According to r2SCAN+rVV10, NiGa$_2$S$_4$ (2L) has a normal stiffness K$_n$ of 47.2 GPa/nm, a shear stiffness K$_s$ of 12.8 GPa/nm and an interlayer gap d$_{gap}$ (nucleus to nucleus) of 3.20 Å.

At the hybrid DFT (HSE06) level, the Sn 3d5/2 core level of Ba$_4$O$_{10}$Sn$_3$ (I4/mmm, no. 139) shows an electron binding energy with the valence band edge E$_v$ taken as zero of 480.90 eV.

At the PBE+U level, α-Fe2O3 (R-3c) shows a stiffness matrix element C33 of 276 GPa, a stiffness matrix element C44 of 73.0 GPa and a stiffness matrix element C66 of 82.1 GPa. In the lab, it shows a C33 of 299.2 GPa (single crystal, 298 K, ultrasonic), a C44 of 85.3 GPa (hematite, single crystal, natural crystal, slightly imperfect) and a C66 of 93.5 GPa (hematite, single crystal).

According to DFT (r2SCAN), P$_2$Rh$_7$Sr$_3$ (R$\bar{3}$m, no. 166) has a principal EFG component V$_{zz}$ at the P site of -1.96 ×10²¹ V/m² and a η of the EFG at P of 0.00.

According to DFT (r2SCAN), V migration by the vacancy mechanism in Cu (Fm-3m) (fcc, on Cu's site, paired with a vacancy of Cu) has an E$_m$ (3D) of 0.71 eV, an energy of the highest saddle point for an impurity jump of 0.58 eV, an activation energy for diffusion of 1.89 eV, an E$_{form}$(vacancy) of 1.18 eV and an E$_b$ (solute–vacancy, positive = attractive) of 0.00 eV. As measured, Cu (phase not stated) has an activation energy of diffusion of 215 kJ/mol (polycrystal, for V, 995 to 1342 K, radiotracer).

At the r2SCAN+U level, iron(III) tantalate (FeTaO$_4$) (P2/c, no. 13) shows a shear elastic modulus of 89.3 GPa, a Young's modulus of elasticity of 235 GPa, a Poisson's ratio of 0.31, a volumetric mass density of 7.61 g/cm³, a bulk modulus of elasticity of 209 GPa and a universal anisotropy index A^U of 0.22.

According to Boltzmann equation in PET-OMat, on a structure that the potential relaxed and DFT didn't, CuGe$_2$HgO$_6$ (Pbca, no. 61) (temperature: 300) has an average κ$_L$ at 300 K (MLIP, BTE) of 1.04 W/(m·K), a highest principal lattice thermal conductivity at 300 K from the Peierls–Boltzmann equation with a machine-learned force field of 1.25 W/(m·K), a Boltzmann-transport lattice thermal conductivity κ$_l$ along the poorest-conducting direction at 300 K from a machine-learned force field of 0.89 W/(m·K), a κ$_L$,max/κ$_L$,min at 300 K (MLIP, BTE) of 1.41, a Tr(κ$_L$)/3 of the isotope-pure crystal at 300 K from the phonon Boltzmann equation with an ML interatomic potential of 1.04 W/(m·K) and a MLIP-predicted mean relative line width of the phonon modes at 300 K from the Peierls-Boltzmann equation of 4.38 %.

At the r2SCAN with HSE06 band edges level, a Mg vacancy ($\mathrm{V_{Mg}}$) in monoclinic barium magnesium disilicate shows an unpaired electron count at charge +2 of 0.00, an unpaired electron count at charge +1 of 1, an unpaired electron count at charge 0 of 0.00, an unpaired electron count at charge -1 of 1 and an unpaired electron count at charge -2 of 0.00.

According to r2SCAN + spin-orbit coupling, K$_4$O$_5$S$_2$V$_2$ (C2/m, no. 12) has a valence-band spin splitting of 0.00 meV, a coefficient α of the SOC-induced valence-band spin splitting of 0.00 eV Å, a conduction band spin-splitting energy of 0.00 meV and a coefficient α of the linear-in-k spin splitting in the conduction band of 0.00 eV Å.

At the DFT (r2SCAN) level, cadmium selenate (CdSeO$_4$) (Pmn2$_1$, no. 31) shows an energy above the ground-state hull of 8 meV/atom, a cohesive energy per atom of 3.48 eV per atom and a volumetric mass density of 5.23 g/cm³.

According to DFT (r2SCAN), AuNTiZr$_2$ (P4/mmm, no. 123) has a bulk modulus of 173 GPa.

According to DFT (r2SCAN), AlRuTaV (F$\bar{4}$3m, no. 216) has a site-resolved magnetic moment (Ta) of 0.04 μ_B, a site-resolved magnetic moment (V) of 2.24 μ_B and a site-resolved magnetic moment (Ru) of 0.25 μ_B.